Computed values

| formula | space group | functional | remark | total magnetic moment per atom [μB per atom] | experiment |
|---|---|---|---|---|---|
| hexagonal HoBS3 | P6_3/m | r²SCAN+rVV10 | 4f moments left out | 0.00 | - |
| monoclinic FeSi2 | C2/m | DFT (r2SCAN) | the magnetic order is undecided | 0.04 | - |
| Ba2Rh3Ir | R-3m | r²SCAN+rVV10 | - | 0.15 | - |
| hexagonal Ca3Ag3TlP2 | P-62m | DFT (PBEsol) | - | 0.00 | - |
| monoclinic MoP4 | C2/m | DFT (r2SCAN) | - | 0.00 | - |
| Heusler Fe2CrSi | - | DFT (r2SCAN) | - | 0.00 | saturation moment per atom = 0.525 μB (polycrystal, 5 K, SQUID magnetometry) |
| orthorhombic CuF2 | Pna2_1 | r²SCAN+D4 | - | 0.00 | - |
| monoclinic ordered K0.5Li0.5N3 | C2 | DFT (r2SCAN) | - | 0.00 | - |
| cubic Sc6Rh16Si7 | Fm-3m | DFT (r2SCAN) | - | 0.00 | - |
| monoclinic MnV5O6 | C2/m | r²SCAN+U | - | 0.17 | - |
| half-Heusler YNiBi | F-43m | DFT (r2SCAN) | - | 0.00 | - |
| triclinic (H3O)Na3(SO4)2·H2O | P1 | DFT (r2SCAN) | - | 0.00 | - |
| tetragonal TaMnCo2As2 | P-4m2 | DFT (PBE) | - | 0.67 | - |
| cubic KFe(CN)3 | Fm-3m | r²SCAN+rVV10 | - | 0.00 | - |
| trigonal Li2PdCl6 | P-31m | r²SCAN+rVV10 | - | 0.00 | - |
| tetragonal Ca2Pd4P3 | I-4m2 | DFT (r2SCAN) | - | 0.00 | - |
| TiMnIr2 | Fm-3m | DFT (r2SCAN) | - | 1.23 | - |
| gamma-LiBO2 | - | DFT (r2SCAN) | - | 0.00 | - |
| trigonal Na2V2B2O9 | P-3 | DFT (r2SCAN) | - | 0.00 | - |
| triclinic GeH2Br2 | P-1 | r²SCAN+D4 | - | 0.00 | - |
| tetragonal Ta5Os4Ir4Pt3 | P-42m | DFT (PBE) | - | 0.00 | - |
| cubic Ba2CaBr6 | Fm-3m | DFT (PBE) | - | 0.00 | - |
| hexagonal Ba2Fe2Al2H13 | P-6 | DFT (r2SCAN) | - | 0.00 | - |
| Rb2SrZnBi2 | R-3m | hybrid DFT (HSE06) | - | 0.00 | - |